Calculated properties

FeAuGa2 (Pmma); PET-OMat-S (machine-learned potential); average volume per atom 15.4 Å³ per atom
Mo2Rh5Pt (Amm2, no. 38); r²SCAN; average volume per atom 14.2 Å³ per atom
W3Ti2Si2C7 (R3m, no. 160), 6 GPa; PET-OMAD-S (machine-learned potential); average volume per atom 11.7 Å³ per atom
Al3.5Ir0.5C3 (R-3m), random alloy; r²SCAN; average volume per atom 11.7 Å³ per atom
Ta2Si5C4Ge3 (R3m), at 1 GPa; GGA-PBEsol; average volume per atom 14.3 Å³ per atom
Li4CaO3 (R-3m); r²SCAN; average volume per atom 9.5 Å³ per atom
CsTlMn2Cl6 (C2/c, no. 15); r2SCAN+U+rVV10; average volume per atom 30.4 Å³ per atom
dolomite-type MgSn(BO3)2; r2SCANh; average volume per atom 9.5 Å³ per atom [measured: volume 9.55 Å³/atom (diffraction)]
CuSbS3 (R-3); r2SCAN+rVV10; average volume per atom 20.7 Å³ per atom
NaBaAs (P4/nmm); DFT-LDA; average volume per atom 28.4 Å³ per atom
In3AlP3As (R3m, no. 160); r²SCAN; average volume per atom 24.9 Å³ per atom
SrRh(BO3)2 (R-3, no. 148); r²SCAN; average volume per atom 11.4 Å³ per atom
RhBi2 (P31m, no. 157); GGA-PBEsol; average volume per atom 24.6 Å³ per atom [measured: RhBi2 (P21/c): volume 24.14 Å³/atom (diffraction)]
BaSrPdAg3Ga4 (I212121), +1.5% uniaxial strain along [001]; HSE; average volume per atom 22.7 Å³ per atom
Ni2Co7 (Immm, no. 71), +2% (100) biaxial strain; SevenNet-0 (machine-learned potential); average volume per atom 11.1 Å³ per atom
FePdPt2 (P4/mmm, no. 123), uniaxial strain ∥ [110]: -0.75%; HSE; average volume per atom 14.6 Å³ per atom